r²SCAN+SOC predicts that TaMnNi5Rh (Pmmm, #47) (under uniaxial strain of -1.6% in the [010] direction) has a calculated band gap of 0.00 eV.
HSE06 hybrid DFT predicts that HfPd2Cu (P4/mmm) has a calculated band gap of 0.00 eV.
HLE17 predicts that H2Ca2O3 (P-3m1, #164) (under uniaxial strain of -1.6% in the [11-20] direction) has a calculated band gap of 5.49 eV.
r2SCAN meta-GGA gives NiCuAl (P3m1) a calculated band gap of 0.00 eV.
optB88-vdW gives NiCo4Pd (P2/m, #10) a calculated band gap of 0.00 eV.
r2SCAN meta-GGA predicts that Cs2SnF4 (Cmcm) has a calculated band gap of 2.17 eV.
HLE17 predicts that PdGeS2Se (C2/m, #12) (-0.75% isotropic strain within the (010) plane) has a calculated band gap of 1.32 eV.
HSE06 hybrid DFT gives Ra2HgSn (Fm-3m) a calculated band gap of 0.33 eV.
DD-r²SCANH gives β-aluminium titanate a calculated band gap of 5.93 eV.
HSE06 hybrid DFT predicts that orthorhombic elemental iodine (Cmce, #64) has a calculated band gap of 1.67 eV. In the lab, I (Cmce) shows a band gap of 1.3 eV.
HSE06 hybrid DFT predicts that TlScP2Se7 (C2, #5) has a calculated band gap of 2.26 eV.
HSE06 hybrid DFT predicts that HfTiOS (P6_3mc, #186) has a calculated band gap of 0.00 eV.
HSE06 hybrid DFT predicts that In7IrSe20 (P1, #1) has a calculated band gap of 1.71 eV.
DD-RSH-CAM gives ordered BeSn0.5Ge0.5P2 (I-4, #82) (-0.5% isotropic strain within the (001) plane) a calculated band gap of 1.63 eV.
HSE06 hybrid DFT gives In3Se4(110) (C2/m, #12) (film thickness 7.6 Å) a calculated band gap of 0.00 eV. In experiments on In3Se4 (phase not stated), the optical gap is 0.55 eV (approximate, self-doped n-type).
HSE06 hybrid DFT predicts that Ni7Ag2 (P-62m, #189) (using the Ni7Cu2 cell parameters) has a calculated band gap of 0.00 eV.
r²SCAN+rVV10 gives GaCrSe3 (P2_1/m, #11) a calculated band gap of 1.04 eV.
r²SCAN+rVV10 gives ordered Cs0.5K0.5AlCl4 (R-3, #148) a calculated band gap of 6.24 eV.
AM05 gives YBO2Se (Cmc2_1, #36) (under uniaxial strain of -1.2% in the [010] direction) a calculated band gap of 2.30 eV. In the lab, unstrained YBO2Se (Cmc21) shows a band gap of 3.45 eV (optical).
r2SCAN meta-GGA predicts that the (110) surface of LaIr2Al3 (Cmcm) (12.3 Å film) has a calculated band gap of 0.00 eV.
HSE06 hybrid DFT gives CuCo2O4 (copper cobaltite) (I4_1/amd, #141) a calculated band gap of 2.48 eV. In experiments on CuCo2O4 (spinel, Fd-3m), the optical gap is 1.38 eV (powder, direct transition, 32 nm crystallites, diffuse reflectance).
r²SCAN+rVV10 gives InSbF4 (P21/c) a calculated band gap of 3.27 eV.
HSE06 hybrid DFT predicts that a film with its surfaces parallel to the (110) planes of ScPt2In (about 9 Å thick, with magnesium in place of the outermost indium) has a calculated band gap of 0.00 eV.
HSE06 hybrid DFT predicts that AgAlS2 (silver aluminum disulfide) (P3m1, #156) (-1% isotropic strain within the (10-10) plane) has a calculated band gap of 2.91 eV. Measurements on unstrained AgAlS2 (I-42d) find a band gap of 3.13 eV (single crystal, room-temperature gap).
HSE06 hybrid DFT predicts that YWN3 (R3c, #161) has a calculated band gap of 2.51 eV.
HSE06 hybrid DFT gives RbSrRhO3 (C2/m, #12) a calculated band gap of 0.00 eV.
HSE06 hybrid DFT gives TlYBeF6 (P21/m) a calculated band gap of 6.70 eV.
HSE06 hybrid DFT gives Cu2HgGeTeS3 (Cm, #8) a calculated band gap of 0.91 eV.
HSE06+D3(BJ) gives a freestanding sheet of NbSn2S4Se2 (C2/m, #12) (1 layer thick) a calculated band gap of 0.00 eV.
HISS gives Kr (krypton) (Fm-3m, #225) (at 8 GPa) a calculated band gap of 9.90 eV. Measurements on Kr (solid, Fm-3m) at ambient pressure find a band gap of 11.7 eV.
HSE06 hybrid DFT gives Mg6WO8 (Cmmm, #65) a calculated band gap of 1.65 eV.
DD-r²SCANH with spin-orbit coupling gives rock-salt barium monoxide (Fm-3m, #225) (geometry: r2SCAN) a calculated band gap of 4.29 eV. As measured, it has a band gap of 4.2 eV (single crystal).